Computed values

formula  space group  system  method  remark  result  observed
CrPd4Au4  I4/mmm  neutral Cr-on-Au antisite, 27-atom cell  PBEsol  not the ground state  average outward displacement of the defect's nearest neighbors -0.030 Å; largest atomic shift in the host crystal 0.077 Å  -
Ca6Ni2Bi  Immm, No. 71  -  r2SCAN  -  Ni 3d orbital occupancy per atom 9.1; Ni 3d-band center vs. EF (occupied states) -1.48 eV; Bi 6s orbital occupancy per atom 1.9; Bi 6s-band center vs. EF (occupied states) -10.94 eV; Bi 6p orbital occupancy per atom 4.9; Bi 6p-band center vs. EF (occupied states) -2.42 eV  -
Y2Cu2Te  P-6m2  -  r2SCAN  -  superconducting Tc (mu* = 0.10) 0.56 K; superconducting Tc (mu* = 0.16) 0.00 K  -
zinc-blende SiGe  -  arsenic–fluorine defect pair (As(Si)–F(i)), ordered arrangement of the alloy atoms  HSE06  shallow levels aren't counted  minimum stable defect charge q 0 e  -
half-Heusler HfPdSn  -  p-type transport  r²SCAN+SOC  The undoped crystal's own electrons and holes change the coefficient by 10 μV/K or more up to 10¹⁹ per cm³ at 600 K and up to 10²⁰ at 900 K, and the second set's often at heavier doping and lower temperature too. Those values, of which some even have their sign reversed, hang on the gap, and on giving electrons and holes the same relaxation time. HSE06 gives these bands a gap of 0.57 eV  (PF/τ)_max (300 K) 16 ×10¹⁰ W/(m K² s); (PF/τ)_max (600 K) 41 ×10¹⁰ W/(m K² s); (PF/τ)_max (900 K) 68 ×10¹⁰ W/(m K² s)  -
Ti3GaC  P4/mbm, No. 127  -  r2SCAN  metallic, and in good metals electrons carry most of the heat  Pugh's ratio B/G 1.65; longitudinal wave velocity 7.52 km/s; transverse sound velocity 4.36 km/s; Debye sound velocity vD 4.83 km/s; Debye temp. 594 K; minimum phonon thermal conductivity 1.5 W/(m·K)  -
Lu3SnC  Pm-3m, No. 221  -  r2SCAN  -  plasma energy ħω_p 3.47 eV; rms electron group velocity at EF 4.86 ×10⁵ m/s; ρλ 20.6 ×10⁻¹⁶ Ω m²  -
La4GaGe2  I-42d, No. 122  -  r2SCAN  -  volume-normalized absorption cross section of a small nanosphere in water (400–700 nm) 18 μm²/μm³; volume-normalized absorption cross section of a small nanosphere in water (700–1350 nm) 6.2 μm²/μm³  -
zircon-type HfSiO4  I4_1/amd, No. 141  migration of the gold interstitial, q = +1  r2SCAN  -  ΔEm ([0 0 1] direction) 0.19 eV; Em (3D, upper bound) 2.57 eV  -
Ni2SnGe  Pbcm  -  r2SCAN  -  g(EF) 0.49 per eV per atom  -
MgTiCu4  P4/mmm, No. 123  neutral magnesium-on-titanium antisite defect, periodic cell with 24 atoms  r2SCAN  -  mean density of states in a window of roughly ±0.4 eV centred on EF 0.451 states/eV per atom; spin polarization near the Fermi level 9.12 %; max. atomic spin moment ms 0.518 μB  -
Sc4SnAsSe2  P2/m  -  r2SCAN  -  ΔEf -1.48 eV per atom  -
Mo  -  -  LAK  -  V/N 16.3 A^3/atom  volume 15.57 Å³/atom (diffraction)
CsTl2MgCl5  Immm, No. 71  -  r²SCAN+rVV10  -  convex hull distance ΔE_hull 32 meV per atom; E_coh 3.35 eV per atom; D_calc 4.56 g/cm^3; energy of formation including the spin-orbit interaction -1.774 eV per atom  -
Mn3Ta2O8  I4_1/a, No. 88  -  revTPSS  in its own antiferromagnetic order  net magnetic moment μ 0.00 μB per atom  -
RuIrNiAl3  P4mm, No. 99  -  HSE06  doubtful: it includes the strain energy of another functional's geometry  ΔEf -0.97 eV per atom  -
La4VOSe6  P6_3mc, No. 186  -  r²SCAN and PBEsol+U  signs depend on the cell's orientation  piezoelectric stress coefficient e15 -0.21 C/m²; piezoelectric stress coefficient e31 -0.05 C/m²; piezoelectric stress coefficient e33 -0.24 C/m²  -
V12Si3As  Pmmm, No. 47  -  r2SCAN  -  net magnetic moment μ 0.10 μB per atom  -
Gd2Ni2Al  Immm, No. 71  -  r2SCAN  -  N_5d(EF) of Gd in states/(eV·Gd atom) 0.72; N_4f(EF) of Gd in states/(eV·Gd atom) 0.041; N_3d(EF) of Ni in states/(eV·Ni atom) 0.49; N_3p(EF) of Al in states/(eV·Al atom) 0.69  -
Sr2Mn2O4Se  Pnma, No. 62  -  r2SCAN  -  closest Mn–O contact distance 1.89 Å; closest Sr–O contact distance 2.46 Å; closest Mn–Se contact distance 2.73 Å  -
HfZrGa2  I-4m2  (100) surface, 9.6 Å film  r²SCAN+rVV10  -  surface formation energy 2.38 J/m^2  -
Cr0.5V0.5B  Cmcm, No. 63  configurationally random alloy  r2SCAN  -  site-averaged size of the atomic-sphere spin moment on chromium 0.23 μB  -
Co2CrGa  Fm-3m  -  r2SCAN  -  Raman shift Δν̃ of the most intense peak 241 1/cm  -
IrSe2  Pnma  -  r2SCAN  -  avg. Im ε_inter for λ from 800 to 2500 nm 14  -
Sc2Cu2Zn3  C2/m  -  r2SCAN  -  shear modulus μ 44.1 GPa; Young's modulus of elasticity 115 GPa; Poisson's ratio (μ) 0.31; D_calc 6.24 g/cm^3; bulk modulus −V(∂P/∂V) 99.8 GPa; A^U 0.62  -
LaWO4F  C2/m  -  r2SCAN  -  r²SCAN energy gap without spin-orbit interaction 4.87 eV  -
I4/mmm Sr4As2O(001) on Pbam Pb3O4(100)  -  -  r²SCAN+rVV10 with HSE06 band edges  -  VBO (Sr4As2O − Pb3O4) 1.86 eV; CBO (Sr4As2O − Pb3O4) 1.86 eV  -
Pd2Au2Zn5  P-1, No. 2  -  r2SCAN  -  EFG asymmetry parameter η at the Pd site 0.98; absolute value of the nuclear quadrupole coupling constant of palladium 22.3 MHz; Pd NQR frequency ν_NQR (highest line) 5.91 MHz  -
Mg4PtAu2  R-3m, No. 166  -  r2SCAN  -  Pt 5d orbital occupancy per atom 9.5; Pt 5d-band center vs. EF (occupied states) -3.14 eV; Au 5d orbital occupancy per atom 9.8; Au 5d-band center vs. EF (occupied states) -5.16 eV  -
Sc3N2S  P-3m1  -  r²SCAN+rVV10  -  ΔEf -2.20 eV per atom  -
Ba2InGa  Amm2, No. 38  -  r2SCAN  -  real permittivity ε′ at 633 nm 0.31; imaginary permittivity ε″ at 633 nm 13  -
OsO2F4  P6_1, No. 169  (0001) biaxial strain, ε = +1%  r²SCAN+D3(BJ)  -  computed bandgap 2.43 eV  -